Simulation summary

N-type conduction in HgGeSe (P3m1, trigonal) was studied in HSE06 + spin-orbit coupling, where its highest power factor over relaxation time (300 K) equals 10 ×10¹⁰ W/(m K² s), its highest power factor over relaxation time (600 K) equals 29 ×10¹⁰ W/(m K² s) and its highest power factor over relaxation time (900 K) equals 61 ×10¹⁰ W/(m K² s).

PtCu$_{2}$Y$_{2}$SrBa$_{2}$O$_{10}$ (C2/m, monoclinic) was studied in r²SCAN+U, where its field gradient Vzz (Ba) equals 10.7 ×10²¹ V/m², its field gradient's asymmetry (Ba) equals 0.15, its quadrupole coupling size (Ba) equals 60.9 MHz, its highest NQR line (Ba) equals 30.5 MHz, its field gradient Vzz (Sr) equals 5.24 ×10²¹ V/m² and its field gradient's asymmetry (Sr) equals 0.73.

Within HSE06 + spin-orbit coupling, Bi$_{2}$Ca$_{3}$Te$_{6}$ (R$\bar{3}$m, rhombohedral) is found to have a hole mass in the heaviest direction of 7.8 m_e, a hole density of states mass of 0.33 m_e and an effective density of valence states at 300 K of 4.8e+18 per cm³.

Within PET-OMAD-S (machine-learned potential), Bi$_{3}$Au$_{3}$Te$_{5}$Se (Cm, monoclinic) is found to have a formation energy of -0.1 eV/atom.

Within r²SCAN+rVV10, InBi$_{4}$S$_{7}$ (Cm, monoclinic) is found to have a formation energy of -0.4 eV/atom.

Within r²SCAN+rVV10, a film of Dy (0001) (P6$_{3}$/mmc) on PdHg (101) (P4/mmm) is found to have a work of separation of 2.95 J/m², a shortest distance across of 2.67 Å and a contact potential of -1.29 eV.

Within PBEsol, ZrLi$_{2}$KCsSe$_{4}$ (P2, monoclinic) is found to have a mean electronic relative permittivity of 4.244 and a long-wavelength refractive index (mean over directions) of 2.060.

Within r²SCAN, Sn$_{2}$Ni$_{4}$MgY (R$\bar{3}$m, rhombohedral) is found to have a mean Bader charge (Y) of 1.66 e, a mean Bader charge (Mg) of 1.59 e, a mean Bader charge (Ni) of -0.74 e and a mean Bader charge (Sn) of -0.14 e.

Within r²SCAN, CaMgGe (P4/nmm) is found to have a shear modulus of 39.1 GPa, a Young's modulus of 93.1 GPa, a Poisson ratio of 0.19, a density of 3.22 g/cm³, a hydrostatic bulk modulus of 50.1 GPa and a universal anisotropy index of 0.16.

Within CAM-B3LYP, Cd$_{5}$ZnSeSTe$_{4}$ (P3m1, trigonal) (1 + 1 superlattice) is found to have a computed band gap of 3.6 eV.

BaK$_{6}$Cl$_{8}$ (Fm$\bar{3}$m, cubic) was studied in r²SCAN+rVV10, where its electrons per atom (filled shells, K 3p) equals 6.0, its band centre from the valence band top (filled shells, K 3p) equals -10.85 eV, its electrons per atom (filled shells, Ba 5p) equals 6.0, its band centre from the valence band top (filled shells, Ba 5p) equals -9.82 eV, its electrons per atom (filled shells, Cl 3p) equals 5.8 and its band centre from the valence band top (filled shells, Cl 3p) equals -0.44 eV.

Within r²SCAN+U, the orthorhombic yttrium chromite (121) surface is found to have a surface energy of 1.7 J/m2.

Within r²SCAN+rVV10 shifted to the HSE06 gap, AlAsSe3 (C2/m) is found to have a computed onset above band gap of 0.55 eV, an onset of direct absorption at 10 per μm of 2.88 eV, a direct absorption at 589 nm of 1.0 per μm and an efficiency of an ideal solar cell 0.5 μm thick by direct absorption of 19.0 %.

GeSb4Te4 (P-3m1) was studied in r²SCAN+D4, where its magnetic moment equals 0.0 μB/atom.

Ag2Hg2I3 (C2/m) was studied in r²SCAN+rVV10, where its daylight through a 10 nm film equals 76 %, its width of hyperbolic range equals 0.89 eV and its mean interband ε2 from 800 to 2500 nm equals 1.5.

SnZnAsP (Cc, monoclinic) was studied in r²SCAN, where its vibrational free energy (50 K) equals 34 meV/atom, its vibrational free energy (100 K) equals 30 meV/atom, its vibrational free energy (200 K) equals 12 meV/atom, its vibrational free energy (298 K) equals -17 meV/atom, its vibrational free energy (600 K) equals -148 meV/atom and its vibrational free energy (1000 K) equals -380 meV/atom.

Within r²SCAN+rVV10, a film of MgCN$_{2}$ (01$\bar{1}$2) (R$\bar{3}$m) on CaO (100) (Fm$\bar{3}$m) is found to have a work of separation of 0.905 J/m², a shortest distance across of 2.14 Å and an interface dipole of 1.08 eV.

zirconium nitride (ZrN) (P$\bar{6}$2m, hexagonal) was studied in HSE06, where its density of states within about 0.2 eV of the Fermi level equals 0.502 states/eV per atom.

C$_{15}$H$_{15}$BrO$_{3}$ (P2$_{1}$, monoclinic) was studied in r²SCAN+rVV10, where its energy above hull equals 219 meV/atom, its cohesive energy equals 4.90 eV/atom and its density equals 1.60 g/cm³.

Within r²SCAN, Na4SeO5 (P-1) is found to have a distance to the next valence band of 0.00 eV.

Within PBEsol+DMFT, a (0001) surface slab of NiLi$_{2}$O$_{2}$ (about 10 Å thick, with Cu for the outermost Li) is found to have a largest lasting moment of a d shell in the paramagnet of 1.887 μB and a largest instantaneous moment of a d shell of 1.917 μB.

Sn$_{2}$Ag$_{5}$Ca (Immm, orthorhombic) was studied in r²SCAN, where its resistivity times mean free path along worst axis equals 16.8 ×10⁻¹⁶ Ω m².

Within MACE-MPA-0 (machine-learned potential), AlAu$_{5}$Mg$_{4}$ (P4/mmm, tetragonal) is found to have an elastic constant C44 of 41.92 GPa, a Poisson's ratio (Hill average) of 0.359, a longitudinal speed of sound in a polycrystal of 3.313 km/s, a transverse speed of sound in a polycrystal of 1.553 km/s and an elastic Debye temperature of 199.9 K.

brucite magnesium hydroxide (P$\bar{3}$m1, trigonal) was studied in RPBE, Reuss's bound, as under hydrostatic pressure (remark: it relaxed far from the starting structure), where its bulk modulus equals 2 GPa. In experiments on it, the bulk modulus is 39.6 GPa (brucite (CdI2-type, trigonal), 300 K, synchrotron powder X-ray diffraction under pressure).

Within r²SCAN, In$_{3}$Zn$_{3}$Mg$_{5}$ (P1, triclinic) is found to have a formation energy of 0.0 eV/atom.

CrBeKS$_{3}$ (Cmcm, orthorhombic) was studied in r²SCAN, where its Neel temperature equals 37 K, its mean field temperature equals 101 K, its Curie Weiss temperature equals 61 K, its magnon bandwidth equals 31 meV and its fastest magnon speed equals 4.2 km/s.

Within r²SCAN+U, NiNa$_{3}$O$_{3}$ (P$\bar{1}$, triclinic) is found to have a mean Bader charge (Na) of 0.86 e, a mean Bader charge (Ni) of 1.35 e and a mean Bader charge (O) of -1.31 e.

Within r²SCAN, CuIr$_{2}$HfMg$_{2}$ (P4/mmm, tetragonal) is found to have a resistivity at 300 K of 10 μΩ cm.

KRbSiOSeS (P$\bar{1}$, triclinic) was studied in r²SCAN+rVV10, where its mean Bader basin volume (Rb) equals 28.9 Å³, its mean Bader basin volume (K) equals 22.0 Å³, its mean Bader basin volume (Si) equals 5.0 Å³, its mean Bader basin volume (O) equals 17.1 Å³, its mean Bader basin volume (Se) equals 45.3 Å³ and its mean Bader basin volume (S) equals 38.7 Å³.

OsRe$_{8}$SiAs$_{20}$ (C2/m, monoclinic) was studied in r²SCAN+rVV10, where its density equals 10.59 g/cm³, its energy above competing phases equals 46 meV/atom, its cohesive energy equals 4.68 eV/atom and its states at Fermi level equals 0.20 per eV per atom.

Within r²SCAN+rVV10, TlNaK$_{2}$Cl$_{6}$ (P2$_{1}$/c, monoclinic) is found to have a field gradient Vzz (K) of -0.69 ×10²¹ V/m², a field gradient's asymmetry (K) of 0.16, a quadrupole coupling size (K) of 1.01 MHz, a highest NQR line (K) of 0.508 MHz, a field gradient Vzz (Na) of 0.167 ×10²¹ V/m² and a field gradient's asymmetry (Na) of 0.65.

Mg$_{2}$Ge$_{2}$NSb$_{3}$ (C2, monoclinic) was studied in HSE06, where its density equals 4.852 g/cm³, its mean distance to the nearest neighbour equals 2.234 Å, its lattice constant a equals 11.96 Å, its lattice constant b equals 6.153 Å, its lattice constant c equals 5.915 Å and its β of the conventional cell equals 115.7 °.